Simulation summary

Task: estimate the GGA-PBEsol result for GeO2 in Ima2 (-1% uniaxial strain along [100]) (remark: without LO-TO splitting).
Answer: highest zone-center phonon 965 cm-1
In experiments on unstrained GeO2 (rutile-type, P42/mnm), the highest zone-centre phonon is 873 cm⁻¹ (300 K, micro-Raman spectroscopy).

Q: What does r2SCAN shifted to the HSE06 gap give for Be1 Li1 O4 P1 in I-4?
A: The onset of direct absorption at 1 per μm is 9.22 eV, the computed onset above band gap is 0.59 eV, the onset of direct absorption at 10 per μm is 9.97 eV, the direct absorption at 589 nm is 0.00 per μm and the efficiency of an ideal solar cell 0.5 μm thick by direct absorption is 0.0 %.

Q: What does DD-RSH-CAM give for a Mg substitutional on Sc (Mg_Sc) in As1 S3 Sc1 in Pnma?
A: The transition level above valence band (+1/-1) is 0.70 eV and the transition level below conduction band (+1/-1) is 1.11 eV.

Task: estimate the r2SCAN+rVV10 and r2SCAN result for ZnSn2Se4 in C2.
Answer: elastic constant (C11) 50.7 GPa, elastic constant (C12) 22.9 GPa, elastic constant (C13) 17.5 GPa, elastic constant (C22) 28.7 GPa, elastic constant (C23) 26.3 GPa and elastic constant (C33) 95.7 GPa